{"compound": "C6H4PbS2", "space_group": "P21/c", "method": "r2SCAN+rVV10", "field gradient Vzz (Pb) [×10²¹ V/m²]": 14.1, "field gradient's asymmetry (Pb)": 0.49}
{"compound": "CaZnSi2N4", "space_group": "I-4", "method": "DFT-r2SCAN", "mean longitudinal polar phonon [meV]": 74}
{"compound": "lutetium oxybromide (LuOBr)", "space_group": "P4/nmm", "method": "r2SCAN+rVV10", "volume [Å³/atom]": 19.4, "expt.": "volume 19.73 Å³/atom (293 K, diffraction)"}
{"compound": "ScRh4In3", "space_group": "Pmmm", "method": "DFT-PBEsol", "density of states within about 0.2 eV of the Fermi level [states/eV per atom]": 0.277}
{"compound": "Rb3ErV2O8", "space_group": "P-3m1", "method": "PBEsol+SOC", "remark": "not the ground state", "largest spin moment on one atom [μB]": 2.738, "largest orbital moment on one atom, in size [μB]": 3.201}
{"compound": "MgP3O9", "space_group": "Cc", "method": "DFT-r2SCAN", "remark": "without LO-TO splitting", "highest zone-center phonon frequency [cm-1]": 1308}
{"compound": "Ca5As4", "space_group": "Cmce", "method": "r2SCAN+rVV10", "elastic constant (C44) [GPa]": 24.6, "elastic constant (C55) [GPa]": 39.2, "elastic constant (C66) [GPa]": 18.2}
{"compound": "Ba2HfZrN4", "space_group": "P4mm", "method": "DFT-r2SCAN", "mean Bader basin volume (Ba) [Å³]": 25.7, "mean Bader basin volume (Hf) [Å³]": 11.7, "mean Bader basin volume (Zr) [Å³]": 11.8, "mean Bader basin volume (N) [Å³]": 17.5}
{"compound": "ThRu2SiC", "space_group": "Cmcm", "method": "DFT-r2SCAN", "absorption of a small sphere in water (400 to 700 nm) [μm²/μm³]": 12, "absorption of a small sphere in water (700 to 1350 nm) [μm²/μm³]": 5.3}
{"compound": "Ag2HgGeTe3S", "space_group": "Cm", "method": "HSE06 with spin-orbit coupling where it matters, averaged at 300 K, over all directions", "mean hole mass in HSE06 [mₑ]": 0.32}
{"compound": "HfSnS4", "space_group": "P-4m2", "method": "evGW@r2SCAN", "computed smallest direct gap [eV]": 2.408}
{"compound": "crystalline Ta3AlN4/amorphous HfO2 interface, with 2 O/nm² at the interface", "method": "DFT-r2SCAN", "remark": "a learned potential made the glass; this method failed its lab check", "effective work function [eV]": 4.403}
{"compound": "Ba2HfZrO6", "space_group": "Fm-3m", "method": "DFT-HSE06", "computed smallest direct gap [eV]": 4.917}
{"compound": "Mg6Ga2N", "space_group": "Fm-3m", "method": "PET-OMat-S (machine-learned potential)", "lowest optical phonon at the zone centre (negative if imaginary) [cm⁻¹]": 77.64}
{"compound": "BaPuBr6", "space_group": "R-3", "method": "r2SCAN+U", "net magnetic moment [μB/atom]": 0.50}
{"compound": "Ti8V2Ir", "space_group": "C2/m", "method": "DFT-r2SCAN", "field gradient Vzz (V) [×10²¹ V/m²]": 1.47, "field gradient's asymmetry (V)": 0.46, "quadrupole coupling size (V) [MHz]": 1.85, "highest NQR line (V) [MHz]": 0.388}